Within PET-OMat-S (machine-learned potential), Mg$_2$Pd$_3$Sc in #123 is found to have a V/N of 16.9 Å^3/atom.
ordered Zr$_{0.5}$Ti$_{0.5}$Nb$_2$ in #10 was studied in r²SCAN, where its ρλ product along the least favorable axis equals 10.2 ×10⁻¹⁶ Ω m².
Within r²SCAN, AsMg$_2$Pd$_8$ in #71 is found to have an average QTAIM atomic volume of Mg of 5.4 Å^3, an average QTAIM atomic volume of Pd of 18.4 Å^3 and an average QTAIM atomic volume of As of 13.7 Å^3.
Within r²SCAN+D3(BJ), BaSr2CaTa2O9 in P-3m1 is found to have a direction-averaged optical dielectric constant of 4.085, a mean long-wavelength refractive index of 2.021 and a birefringence Δn (n$_e$ − n$_o$) of -0.034.
Co2Mn3Cr(PO4)6 in P1 was studied in HSE06, where its theoretical min. direct gap equals 2.15 eV.
Within r²SCAN, Ti5Nb2Au in I4/mmm is found to have an enthalpy of formation of -0.10 eV/atom.
Measurements on Cu3SbS4 (famatinite, I-42m) find a density of 4.687 g/cm³ (298 K, mineral, pycnometric). Within r²SCAN, Cu3SbS4 in Pmn21 is found to have a density of 4.73 g cm⁻³, an energy relative to competing phases of 21 meV/atom and a cohesive energy E$_c$ of 3.56 eV/atom.
P$_7$Pb in #14 was studied in r²SCAN, where its ion-clamped dielectric constant equals 11.9, its ionic part of the relative permittivity equals 9.26, its refractive index equals 3.45, its birefringence Δn equals 0.199, its sub-bandgap reflectance equals 0.303 and its electronic polarizability equals 33.7 Å³ per formula unit.
When AuCu3 (Pm-3m) is measured, the volume is 13.08 Å³/atom (diffraction). Within r²SCAN, L12 AuCu$_3$ in #221 is found to have a V/N of 13.1 Å^3/atom.
Within r²SCAN, RuSi$_2$TiY in #119 is found to have a ρλ product along the least favorable axis of 39.9 ×10⁻¹⁶ Ω m².
CuIrMg$_2$O$_6$ in #1 was studied in r²SCAN, where its net spin moment equals 0.00 μB per atom.
åkermanite-type Ba$_2$CoGe$_2$O$_7$ (at 600 K) was studied in r²SCAN+U, where its κ$_{lat}$ (a axis) equals 1.4 W m⁻¹ K⁻¹, its b-axis lattice thermal conductivity equals 1.4 W m⁻¹ K⁻¹ and its c-axis lattice thermal conductivity equals 1.1 W m⁻¹ K⁻¹.
Within PBEsol, a neutral O vacancy (site 5 of 6) in BaLaZnNbO6 in P1 (40-atom cell) is found to have a theoretical HOMO-LUMO energy gap ΔE$_{HL}$ of 1.583 eV.
AlAsO$_4$ in #65 was studied in r²SCAN, where its lowest zone-centre optic mode frequency (negative when imaginary) equals 182.7 cm-1, its average lattice thermal conductivity at room temperature equals 52.33 W m⁻¹ K⁻¹ and its isotropic average of the lattice thermal conductivity tensor at room temperature in the absence of isotopic disorder equals 52.43 W m⁻¹ K⁻¹.
Ba2SrIr3O12 in Cm was studied in r²SCAN, where its average QTAIM atomic volume of Ba equals 24.6 Å^3, its average QTAIM atomic volume of Sr equals 15.8 Å^3, its average QTAIM atomic volume of Ir equals 10.8 Å^3 and its average QTAIM atomic volume of O equals 12.6 Å^3.
the (010) Cu$_3$Mn$_2$O$_6$Ta surface in #12 was studied in r²SCAN, where its E$_{vac}$ − E$_{VBM}$ equals 4.03 eV.
ordered Cd$_{0.5}$Zn$_{0.5}$Te$_{0.5}$Se$_{0.5}$ in #9 (at 300 K) was studied in r²SCAN+rVV10, where its intragrain lattice thermal conductivity along a for a grain size of 100 nm equals 2.4 W m⁻¹ K⁻¹, its κ$_L$ along b in a single 100 nm grain equals 2.4 W m⁻¹ K⁻¹ and its κ$_L$ ∥ c (within one 100 nm grain) equals 2.4 W m⁻¹ K⁻¹.
Mo$_2$S$_4$Te$_2$W in #8 was studied in r²SCAN+rVV10, where its theoretical VBM–CBM gap equals 0.94 eV.
Within r²SCAN with HSE06 band edges, Fe on Ge's site in Ag8GeS6 in Pna21 (remark: further charges may be stable) is found to have a zero-phonon line for electron capture in charge state 0 of 0.84 eV, a reorganization energy for electron capture by the q = 0 defect of 0.18 eV, a mean phonon energy E$_{ph}$ for capture of an electron by the 0 charge state of 27 meV, a classical barrier for electron capture by multiphonon emission at a center of charge 0 of 0.61 eV, a luminescence band maximum for radiative capture of an electron by the defect with charge 0 of 0.66 eV and a spectral width of the emission at room temperature (e⁻ capture, initial q = 0) of 0.24 eV.
the (010) BaO$_6$PV surface in #14 (O-terminated, with Ba beneath, from the bulk band edges) was studied in r²SCAN, where its E$_{vac}$ − E$_{VBM}$ equals 6.77 eV.
SrHfO3 in Pnma was studied in r²SCAN, where its single-crystal elastic constant C11 equals 289 GPa, its single-crystal elastic constant C12 equals 90.1 GPa, its single-crystal elastic constant C13 equals 116 GPa, its single-crystal elastic constant C22 equals 306 GPa, its single-crystal elastic constant C23 equals 104 GPa and its single-crystal elastic constant C33 equals 286 GPa.
Within r²SCAN, wurtzite BeSe (at 300 K) is found to have a phonon frequency below which 50% of the heat is carried of 110 cm-1 and a phonon frequency below which 90% of the heat is carried of 172 cm-1.
AsAuGe in #5 (at 600 K) was studied in r²SCAN, where its median v$_g$ of heat-carrying phonons along the κ$_{max}$ direction equals 1.5 km s⁻¹ and its median lifetime of the phonons responsible for heat conduction along the easiest heat-flow direction equals 32 ps.
Within HSE06 + SOC, holes in Ba2Cu2ThS5 in C2/m is found to have a (S²σ/τ)_max at room temperature of 12 ×10¹⁰ W/(m K² s), a (S²σ/τ)_max at T = 600 K of 24 ×10¹⁰ W/(m K² s) and a (S²σ/τ)_max at T = 900 K of 32 ×10¹⁰ W/(m K² s).